Simulation summary

compound	space group	case	experiment	method	remark	result
cesium hafnium fluoride Cs$_2$HfF$_6$	#225	-	-	DD-r2SCANH	-	calculated VBM–CBM gap 12.9 eV
zirconium nickel silicide ZrNi$_2$Si$_2$	#139	pressurized to 5 GPa	ZrNi2Si2 (I4/mmm) at ambient pressure: a = 3.75, c = 9.68 Å (diffraction)	GGA-PBEsol	-	length of lattice vector a 3.696 Å; lattice constant c 9.577 Å; mass per unit volume 6.722 g/cm^3; average nearest-neighbor distance ⟨d$_{NN}$⟩ 2.355 Å; minimum first-shell coordination distance d$_{min}$ of Si 2.230 Å; longest Si–X distance (X = first-shell neighbor) 2.291 Å
intermetallic ZrCu$_2$Zn	#194	-	-	r²SCAN	-	average Bader charge of Zr 1.58 e; average Bader charge of Cu -0.74 e; average Bader charge of Zn -0.11 e
intermetallic Ba$_2$Pd$_4$InGa$_3$	#115	-	-	r²SCAN	-	hyperbolic bandwidth 0.00 eV; average imaginary part of the interband relative permittivity (800–2500 nm) 38
thallium strontium protactinium sulfide Tl$_3$Sr$_2$PaS$_6$	#12	-	-	r2SCAN+rVV10	-	E$_{hull}$ 0.0 meV per atom; atomisation energy per atom 4.59 eV/atom; mass per unit volume 5.98 g/cm^3; formation energy per atom including spin-orbit coupling -1.539 eV/atom
Sr12MgAg5	Immm	-	-	r²SCAN	-	electronic DOS at the Fermi energy 0.74 per eV per atom
calcium copper silicide CaCu$_2$Si$_2$	#139	-	-	PBEsol with the coupling to phonons	-	γ 4.39 mJ/(mol K²)
Ho(SeO$_3$)Cl	#62	at a temperature of 600 K	-	r²SCAN	-	ω at 50% κ$_{ph}$ accumulation 44 cm^-1; ω at 90% κ$_{ph}$ accumulation 174 cm^-1
copper cadmium tin telluride Cu$_2$CdSnTe$_4$	#121	In$_\text{Cd}$ center	-	DD-RSH-CAM	-	(+1/0) level relative to the valence band maximum 0.84 eV; (+1/0) level's depth below the conduction band minimum 0.02 eV
hafnium zirconium nitride Hf$_4$ZrN$_5$	#166	-	-	r²SCAN	-	modulus of rigidity (G) 164 GPa; Young's modulus 411 GPa
Pt2In	P63/mmc	+2% biaxial strain in the (0001) plane	-	LDA (VWN)	-	electronic DOS in a window of about ±0.2 eV centered on the Fermi energy 0.393 states/eV per atom
AgMnO2	C2/m	+2% biaxial strain in the (100) plane, other dimensions held	-	TPSS	not the ground state	electronic DOS in a window of about ±0.2 eV centered on the Fermi energy 0.062 states/eV per atom; spin polarization near E$_F$ 77.79 %; maximum site-projected spin moment 3.625 Bohr magnetons
Cu$_2$CdSiS$_2$Te$_2$	#5	[001] axis strained uniaxially by -2%	-	r2SCAN+D3(BJ)-ATM	-	atomic volume 23 Å³/atom
K$_6$OSe$_2$	#164	[1$\bar{1}$00]–[0001] shear strain: +3%	-	MACE-MPA-0 (machine-learned potential)	-	strain energy per atom 1.047 meV per atom; shearing stress 0.371 GPa
corundum-type In$_2$O$_3$	-	N$_\text{O}$ center	-	r2SCAN with HSE06 band edges	-	(+3/+2) level relative to the valence band maximum 1.11 eV; (+3/+2) level's depth below the conduction band minimum 1.62 eV; (0/−1) level relative to the valence band maximum 2.25 eV; (0/−1) level's depth below the conduction band minimum 0.49 eV
cesium rubidium osmium oxide CsRb$_2$OsO$_4$	#119	-	-	HSE	-	maximum site-projected spin moment 0.618 Bohr magnetons
intermetallic Sc$_{11}$Ni$_4$Cu$_9$	#65	-	-	r²SCAN	-	ρλ figure of merit along the worst transport axis 20.8 ×10⁻¹⁶ Ω m²
NaVTeO$_6$	#163	-	-	HSE	-	calculated VBM–CBM gap 3.0 eV
magnesium vanadium oxide Mg$_3$V$_2$O$_8$	#64	-	optical gap = 3.85 eV (fundamental absorption boundary, optical absorption)	HSE	-	calculated VBM–CBM gap 5.0 eV
Na3Ag5Cl8	R-3m	-	-	r2SCAN shifted to the HSE06 gap	-	E$_{onset}$ (direct absorption, α = 1/μm) 4.82 eV; calculated excess of the optical onset over the energy gap 1.80 eV; E$_{onset}$ (direct absorption, α = 10/μm) 5.10 eV; absorption coefficient at 589 nm from direct transitions 0.00 per μm; theoretical maximum power conversion efficiency of a 0.5 μm thick solar cell from direct absorption 0.0 %
gold vanadium selenide Au$_3$VSe$_4$	#215	under biaxial strain of -0.75% in the (110) plane	-	HSE	-	calculated VBM–CBM gap 1.3 eV
zinc-blende BP	-	[001] axis strained uniaxially by -2.4%	unstrained BP (zinc blende, F-43m): highest zone-centre phonon = 794 cm⁻¹ (300 K, Raman scattering)	GGA-PBEsol	without LO-TO splitting	maximum zone-center phonon frequency (no LO-TO splitting) 823 cm^-1
monolayer PtS2 on Ag(110)	-	-	-	r2SCAN+rVV10	-	work of adhesion W$_{adh}$ for rigid separation 0.903 J/m²; interlayer spacing at the contact 2.316 Å; WF of the contact 4.139 eV; shift of the vacuum level caused by the 2D overlayer 0.869 eV
intermetallic Zr$_2$PtZn$_{16}$	#160	-	-	r²SCAN	-	modulus of rigidity (G) 64.6 GPa; Young's modulus 164 GPa; Poisson's ratio 0.27; mass per unit volume 8.46 g/cm^3; bulk modulus under hydrostatic loading 118 GPa; Ranganathan–Ostoja-Starzewski anisotropy index 0.02